First-principles data

Q: What does DFT (r2SCAN) give for MgHfNiPt [F-43m]?
A: The interband ε2 (3 eV) is 10 and the interband ε2 (5 eV) is 9.3.

Q: What does rev-vdW-DF2 give for W3Ti [Fm-3m]?
A: The density of states within about 0.4 eV of the Fermi level is 0.821 states/eV per atom.

Q: What does r2SCAN+rVV10 give for MgLiBrCl2 [P2_1/m]?
A: The distance to the next valence band is 0.00 eV.

Task: estimate the r2SCAN+rVV10 result for YInGa2Cl6 [R3].
Answer: hole mass (in the ab plane) 3.2 m_e and hole mass (along c) 2.6 m_e

Q: What does DFT (r2SCAN) give for PtTi6As2 [P-62m]?
A: The absorption of a small sphere in water (400 to 700 nm) is 14 μm²/μm³ and the absorption of a small sphere in water (700 to 1350 nm) is 3.8 μm²/μm³.

As measured, SrO (Fm-3m) has a volume of 17.18 Å³/atom (diffraction).
Q: What does DFT (r2SCAN) give for SrO [P6_3/mmc]?
A: The volume is 17.1 Å³/atom.

Q: What does r2SCAN+U give for KNiAl2(PO4)3·2H2O [C2/c]?
A: The rms displacement at 298 K (P, a) is 0.068 Å, the rms displacement at 298 K (P, b) is 0.073 Å, the rms displacement at 298 K (P, c) is 0.068 Å, the rms displacement at 298 K (O, a) is 0.099 Å, the rms displacement at 298 K (O, b) is 0.094 Å and the rms displacement at 298 K (O, c) is 0.100 Å.

Q: What does DFT (r2SCAN) give for Rh2Mg3Sr [P6/mmm]?
A: The colour CIELAB (L*) is 77, the colour CIELAB (a*) is 0.00, the colour CIELAB (b*) is 2 and the colour CIELAB (C*) is 2.

Measurements on BeTe (F-43m) find a band gap of 2.8 eV (indirect).
Task: estimate the DD-r2SCANH with spin-orbit coupling result for B3 BeTe.
Answer: calculated band gap 2.72 eV

Q: What does DFT (r2SCAN) give for a self-localized electron in ZnNaPO4 [P2_1/c] (remark: no self-trapped carrier was found)?
A: The trapping energy is 0.00 eV.

Q: What does r2SCAN+rVV10 give for TbTe3 [Cmcm]?
A: The wavelength (dip in reflectance) is 470 nm and the reflectance (dip in reflectance) is 26 %.

Task: estimate the DFT (r2SCAN) result for MgTi3N [Pm-3m].
Answer: wavelength (dip in reflectance) 450 nm and reflectance (dip in reflectance) 44 %

Q: What does HSE06+SOC give for hole carriers in NZP-type SrZr4P6O24 (remark: The holes are so heavy that they may hop rather than move in bands, which the calculation assumes)?
A: The highest power factor over relaxation time (300 K) is 3.8 ×10¹⁰ W/(m K² s), the highest power factor over relaxation time (600 K) is 3.5 ×10¹⁰ W/(m K² s) and the highest power factor over relaxation time (900 K) is 3.6 ×10¹⁰ W/(m K² s).

Q: What does DFT (r2SCAN) give for Ni2BaGe2 [C2/m]?
A: The plasma frequency is 3.16 eV, the rms Fermi velocity is 4.66 ×10⁵ m/s, the resistivity times mean free path is 23.8 ×10⁻¹⁶ Ω m², the lowest plasma frequency is 2.95 eV, the highest plasma frequency is 3.34 eV and the resistivity times mean free path along best axis is 23.1 ×10⁻¹⁶ Ω m².

Q: What does r2SCAN+rVV10 give for I4/mmm Dy2O2Te(103) on F-43m GaAs(110)?
A: The work of separation is 0.641 J/m², the shortest distance across is 2.02 Å and the interface dipole is -0.671 eV.

Q: What does DFT (r2SCAN) give for Ga2Ti6As [P-62m]?
A: The permittivity at 633 nm (ε1) is -0.77 and the permittivity at 633 nm (ε2) is 17.

Task: estimate the DFT (r2SCAN) result for Al2VTi [I4/mmm].
Answer: interband ε2 (0.5 eV) 33, interband ε2 (0.75 eV) 39, interband ε2 (1 eV) 24, interband ε2 (1.25 eV) 21, interband ε2 (1.5 eV) 23 and interband ε2 (2 eV) 21

Q: What does DFT-PBEsol give for FeLi2N2 [Ibam]?
A: The shear modulus is 59 GPa and the Young's modulus is 148 GPa.

Task: estimate the DFT (r2SCAN) result for La3NiGaS7 [P63] (remark: without LO-TO splitting).
Answer: highest zone-center phonon 376 cm-1

Task: estimate the DFT (r2SCAN) result for Sc4ZrRh5 [P4/mmm].
Answer: width of hyperbolic range 0.00 eV and mean interband ε2 from 800 to 2500 nm 34

Q: What does DFT (r2SCAN) give for MnTi3 [Fm-3m]?
A: The density is 4.99 g/cm³, the energy above competing phases is -2 meV/atom, the cohesive energy is 4.38 eV/atom and the states at Fermi level is 0.93 per eV per atom.

Q: What does r2SCAN+rVV10 give for LaMo6Te8 [R-3]?
A: The states at the Fermi level is 0.63 per eV per atom.

Task: estimate the r2SCAN+SOC result for mobile electrons in ordered Hg0.5Zn0.5Te [P-4m2] (remark: The undoped crystal's own electrons and holes change the coefficient by 10 μV/K or more up to 10¹⁸ per cm³ at 900 K, and the second set's often at heavier doping and lower temperature too. Those values hang on the gap, and on giving electrons and holes the same relaxation time. r2SCAN usually makes a gap too narrow. HSE06 gives these bands a gap of 0.67 eV).
Answer: Seebeck coefficient at 300 K (doping 1e+18 per cm³) -120 μV/K and Seebeck coefficient at 300 K (doping 1e+19 per cm³) -41 μV/K

Task: estimate the isotropic Eliashberg theory in r2SCAN result for Hf6NbN7 [R-3].
Answer: superconducting temperature by isotropic Eliashberg theory 16.9 K